First-principles data

tetragonal MnPt₂Ta (space group I4/mmm) | r2SCAN | magnitude of the Ta spin magnetic moment with spin-orbit coupling 0.50 Bohr magnetons | magnitude of the Mn spin magnetic moment with spin-orbit coupling 3.58 Bohr magnetons
monoclinic As₃Cd₂Ge₂P (space group C2) | the study of doping limits (r2SCAN+rVV10, against HSE06's band edges) | n-type doping limit (E_CBM − EF) -0.37 eV | p-type doping limit above the VBM -0.25 eV | max(n-type doping limit below CBM, p-type doping limit above VBM) -0.25 eV
orthorhombic C₁₈H₁₂ClCu₂N₄O₂ (space group Ama2) | r2SCAN+rVV10 | energy separation between the spin-up and spin-down valence band maxima 0.08 eV | conduction band edge splitting ΔEc between spin channels 0.40 eV
orthorhombic MoNi₂ (space group Cmcm) | r2SCAN | density of electronic states g(E) within roughly 0.2 eV on either side of the Fermi level 0.527 states/eV per atom | ħω_p (directional average) 3.693 eV | directionally averaged resistivity–mean free path product 13.35 10⁻¹⁶ Ω m²
monoclinic Cl₈Na₂RuTl (space group P2/m) | r2SCAN+rVV10 shifted to the HSE06 gap | refractive index at 589 nm in a direction 37° from the a axis 1.95 | principal index of refraction at λ = 589 nm with vibration direction 39° from c 2.25 | refractive index for 589 nm light polarised parallel to the b-axis 2.59
orthorhombic GeRuTb (space group Pnma), 99Ru nuclear gamma resonance (NGR) spectrum | r2SCAN | chemical isomer shift of Ru relative to ruthenium metal -0.37 mm/s | eQV_zz(Ru) 0.55 mm/s | electric field gradient (EFG) Vzz at ruthenium nuclei 7.06 ×10²¹ V/m² | asymmetry parameter η of the Ru EFG tensor 0.16
cubic CaLi₂ (space group Fd3̄m) | r2SCAN | crystal density 1.049 g/cc | mean distance to the closest neighbouring atom 3.293 Å | unit cell dimension a 8.807 Å | ⟨dNN⟩ (Li site, 6-fold coordination) 3.114 Å; vs experimental value: a = 8.856 Å (diffraction)
triclinic AsIn₃Se₄Zn (space group P1) | GW (G₀W₀@r2SCAN) | calculated band gap 1.9 eV
orthorhombic O₂Zr (space group Pca2₁), antimony substituting for zirconium, in the growth that favours it most | r2SCAN with HSE06 band edges | defect formation energy at the valence band maximum (q = +1) -2.20 eV | defect formation energy at the valence band maximum (q = 0) 1.27 eV | defect formation energy at the valence band maximum (q = -1) 4.20 eV
RbAu3S2 (space group P-3m1) | r2SCAN+rVV10 | single-crystal elastic constant C11 30.7 GPa | single-crystal elastic constant C12 18.9 GPa | single-crystal elastic constant C13 15.0 GPa | single-crystal elastic constant C33 23.8 GPa | single-crystal elastic constant C44 10.9 GPa | single-crystal elastic constant C14 -2.3 GPa
Cu3Mn4ThO12 (space group Im-3) | r2SCAN | average spin moment ms per Mn site including the moments it induces 2.74 Bohr magnetons
monoclinic BaF₇MgSb (space group P2₁/c) | r2SCAN | electric field gradient (EFG) Vzz at barium nuclei 11.6 ×10²¹ V/m² | asymmetry parameter η of the Ba EFG tensor 0.77 | magnitude of CQ(Ba) 66.3 MHz | highest Ba NQR frequency 36.3 MHz | electric field gradient (EFG) Vzz at magnesium nuclei -1.16 ×10²¹ V/m² | asymmetry parameter η of the Mg EFG tensor 0.36
orthorhombic CrNdS₃ (space group Pnma) | r2SCAN | minimum Cr–S interatomic distance 2.37 Å | minimum Nd–S interatomic distance 2.94 Å
BaSi2-type BaGe₂, hydrogen in an interstitial position | r2SCAN with HSE06 band edges | ε(+1/−1) − Ev 0.56 eV | Ec − ε(+1/−1) 0.43 eV
Sr2FeAlO6 (space group P4/mmm) | r2SCAN+U | spectral width of the hyperbolic regime 0.02 eV | mean imaginary part of the interband dielectric function from 800 to 2500 nm 4.2
orthorhombic Co₃Ni (space group Pmmn) | r2SCAN + SOC | spin-only saturation magnetization μ₀M_s 1.65 T
Sc2Mn3Ir (space group C2/m) | r2SCAN | electronic density of states N(EF) with SO coupling 0.75 per eV per atom | atomisation energy per atom including spin-orbit effects 4.49 eV per atom
triclinic Li₂O₄Os (space group P1̄) | r2SCAN | E(VB) − E(VB−1) in the spin channel of the valence-band maximum 0.09 eV
cubic Li₇NbP₄ (space group P4̄3m) | HSE06 | average volume per atom 17 A^3/atom
orthorhombic AuCaGe (space group Pnma) | r2SCAN | K0 75 GPa
orthorhombic BaGe₄Rh₂S₆ (space group Pbca), phosphorus substituting for sulfur, site 8c at 0.13 0.22 0.88, in the growth that favours it most | r2SCAN with HSE06 band edges | defect formation energy at the valence band maximum (q = -1) 1.78 eV
Ba2B2O5 (space group Immm) | r2SCAN | ΔE_hull 87 meV/atom | atomisation energy per atom 6.30 eV per atom | crystal density 3.87 g/cc
trigonal F₆KNaU (space group P3̄) | r2SCAN+U | occupation n_3p per K atom 6.0 | DOS-weighted average of E − E_VBM over occupied K 3p states -12.04 eV | occupation n_6d per U atom 1.1 | DOS-weighted average of E − E_VBM over occupied U 6d states -5.46 eV | occupation n_5f per U atom 2.5 | DOS-weighted average of E − E_VBM over occupied U 5f states -0.97 eV
cubic GaO₆SbSr₂ (space group Fm3̄m), n-type carriers | r2SCAN + SOC | max. power factor/τ (T = 300 K) 2.0 ×10¹⁰ W/(m K² s) | max. power factor/τ (T = 600 K) 5.5 ×10¹⁰ W/(m K² s) | max. power factor/τ (T = 900 K) 10 ×10¹⁰ W/(m K² s)